Formula & Space group & Case & Functional & Remark & Result & measured \\
\hline
MoS2, doped with 10^20.5 cm⁻³ Nb, grown at 1100 °C with anion share 0.3 & - & - & r2SCAN & an upper limit & log10(compensating charge concentration [cm^-3]) 12 & - \\
SrHgSi & P6$_{3}$/mmc, #194 & - & DFT (PBEsol) & - & resistivity ρ at 300 K 78.7 μΩ-cm & - \\
AgHg$_{2}$In & P4/mmm, #123 & - & DFT (r2SCAN) & - & calculated E$_{g}$ 0.00 eV & - \\
magnesite (magnesium carbonate) & R-3c, #167 & -1% biaxial strain in the (0001) plane & DFT (PBEsol) & - & lowest zone-center optical phonon frequency (negative if imaginary) 213.7 cm⁻¹; direction-averaged lattice contribution to the thermal conductivity at 300 K 16.88 W/m-K; κ$_{L}$ perpendicular to c at 300 K 16.82 W/m-K; c-axis κ$_{lat}$ at 300 K 17.00 W/m-K; direction-averaged lattice contribution to the thermal conductivity at 300 K with every element isotopically pure 17.20 W/m-K & MgCO3 (R-3c): thermal conductivity = 7.95 W/(m K) (polycrystal, 99% dense, 308 K, measured on a machined disk); unstrained MgCO3 (magnesite, R-3c): thermal conductivity = 5.83 W/(m K), thermal conductivity = 5.84 W/(m K) (293 K) \\
NaSbTe$_{2}$ & Cc, #9 & - & r2SCAN+rVV10 & - & magnetization M 0.00 μ_B/atom & - \\
tetragonal lanthanum dicarbide & - & at 8 GPa & DFT (PBEsol) & - & lowest zone-center optical phonon frequency (negative if imaginary) 324.1 cm⁻¹ & - \\
La$_{2}$NiZn$_{5}$ & P2$_{1}$/m, #11 & - & DFT (PBE) & - & formation energy -0.35 eV/atom & - \\
Mn$_{3}$(AsO$_{4}$)$_{2}$ (manganese(II) arsenate) & C2/m, #12 & - & r2SCAN+U & - & calculated lowest direct bandgap 2.26 eV & - \\
Ti4CdInC2 & P-6m2 & - & DFT (r2SCAN) & - & formation energy -0.71 eV/atom & - \\
β-strontium disilicide & I4$_{1}$/amd, #141 & - & DFT (PBEsol) & - & stiffness matrix element C33 168.2 GPa; stiffness matrix element C44 45.86 GPa; ν$_{VRH}$ 0.217; longitudinal wave speed c$_{L}$ in a polycrystal 5.629 km/s; polycrystalline transverse sound velocity 3.384 km/s; elastic-constant Debye temperature T$_{D}$ 397.2 K & SrSi2 (P4332): Debye temperature = 380 K (polycrystal, from elastic constants, quoted from Hashimoto et al.) \\
marcasite-type iron diselenide & Pnnm, #58 & -1% uniaxial strain along [001] & PET-OMat-S (machine-learned potential) & - & V/N 16.5 Å^3/atom & unstrained FeSe2 (Pnnm): volume = 16.51 Å³/atom (148 K, diffraction) \\
NiSi$_{2}$ (nickel disilicide) & Fm-3m, #225 & at 4 GPa & DFT (r2SCAN) & - & lowest zone-center optical phonon frequency (negative if imaginary) 333.3 cm⁻¹; λ 0.257; electron MFP at 300 K 14.97 nm & - \\
Mg$_{2}$SiO$_{4}$ (magnesium orthosilicate) & Fd-3m, #227 & at 5 GPa & DFT (PBEsol) & - & lowest zone-center optical phonon frequency (negative if imaginary) 208.6 cm⁻¹; direction-averaged lattice contribution to the thermal conductivity at 300 K 40.43 W/m-K; direction-averaged lattice contribution to the thermal conductivity at 300 K with every element isotopically pure 41.88 W/m-K & Mg2SiO4 (forsterite, Pnma) at ambient pressure: thermal conductivity = 0.034 W/(cm K) (ceramic) \\
Rb$_{4}$Pb$_{3}$Sn & P-43n, #218 & - & r2SCAN+rVV10 & - & density 5.09 g/cm^3; energy relative to competing phases 12 meV per atom; atomisation energy per atom 2.36 eV/atom & - \\
BiIn$_{2}$SbTe$_{6}$ & Cm, #8 & - & PET-MAD-S 1.6+D3(BJ) (machine-learned potential) & - & V/N 32.1 Å^3/atom & - \\
Zn$_{2}$NCl & Pna2$_{1}$, #33 & - & the Wannier-Mott model (on r2SCAN's masses and permittivity) & - & Wannier-Mott exciton radius 11.5 Å; excitonic binding energy E$_{B}$ from the Mott–Wannier model 0.140 eV & - \\
TlCl (thallous chloride) & Fm-3m, #225 & - & HSE06@PBE & - & calculated direct gap E$_{g}$,dir 3.064 eV & TlCl (Pm-3m): smallest direct gap = 3.42 eV \\
Mo$_{3}$Ag & Pm-3m, #221 & - & DFT (PBE) & - & lowest zone-center optical phonon frequency (negative if imaginary) 147.4 cm⁻¹ & - \\
Ge3B2O9 & C2 & - & DFT (PBE) & - & V/N 15.5 Å^3/atom & - \\
BiNbO$_{4}$ (bismuth niobate) & I4$_{1}$/a, #88 & - & hybrid DFT (HSE06) & - & calculated E$_{g}$ 4.12 eV & BiNbO4 (phase not stated): band gap = 3.5 eV \\
SrBeO2 & Cmce & - & DFT (r2SCAN) & - & density 4.67 g/cm^3; atomisation energy per atom 5.80 eV/atom & - \\
Y$_{2}$CI$_{2}$ & R-3m, #166 & - & r2SCAN+D4 & - & density 5.40 g/cm^3; energy relative to competing phases -11 meV per atom & - \\
CdS (cadmium(II) sulfide) & P6$_{3}$/mmc, #194 & - & revPBE+D3(BJ) & - & V/N 20.0 Å^3/atom & CdS (F-43m): volume = 24.81 Å³/atom (diffraction) \\
CsKI$_{2}$F$_{4}$ & C2/m, #12 & - & r2SCAN+rVV10 & - & magnetization M 0.00 μ_B/atom & - \\
YNi2Be2 & I4/mmm & - & r2SCAN+rVV10 & - & magnetization M 0.00 μ_B/atom & - \\
ScAlN$_{2}$ & R-3m, #166 & +1.6% biaxial strain in the (0001) plane & DFT (PBEsol) & - & lowest zone-center optical phonon frequency (negative if imaginary) 209.5 cm⁻¹; direction-averaged lattice contribution to the thermal conductivity at 300 K 19.94 W/m-K; κ$_{L}$ perpendicular to c at 300 K 19.46 W/m-K; c-axis κ$_{lat}$ at 300 K 20.89 W/m-K; direction-averaged lattice contribution to the thermal conductivity at 300 K with every element isotopically pure 19.94 W/m-K & - \\
MgHfO3 & R3c & - & hybrid DFT (HSE06) & - & calculated E$_{g}$ 6.93 eV & - \\
RbSbB$_{6}$O$_{12}$ & R-3, #148 & - & r2SCAN+rVV10 & - & lowest zone-centre optical mode frequency 17 cm⁻¹; highest phonon frequency at Γ with the non-analytical term correction 1517 cm⁻¹ & - \\
HfSb$_{2}$O$_{6}$ & P3, #143 & - & r2SCAN+D4 & - & density 7.05 g/cm^3 & - \\
Mn3Sn & - & (0001) film, about 8 Å thick, with Fe for the outermost Mn & vdW-DF-C09 & - & WF 4.55 eV & - \\
Na$_{3}$VS$_{4}$ (sodium tetrathiovanadate) & I-43m, #217 & gap: G0W0 & the Bethe-Salpeter equation (on r2SCAN's bands) & - & S$_{1}$ exciton binding energy (BSE) 0.362 eV; E(first bright exciton) − E(S$_{1}$) 59 meV; total oscillator strength density of the lowest-lying bright exciton 1.48 per nm³; lowest bright exciton oscillator strength for optimally polarised light 1.5 per nm³; singlet–triplet energy gap ΔE$_{ST}$ 120.0 meV & - \\
HgTaS2 & R-3m & - & r2SCAN+rVV10 & - & formation energy -0.87 eV/atom & - \\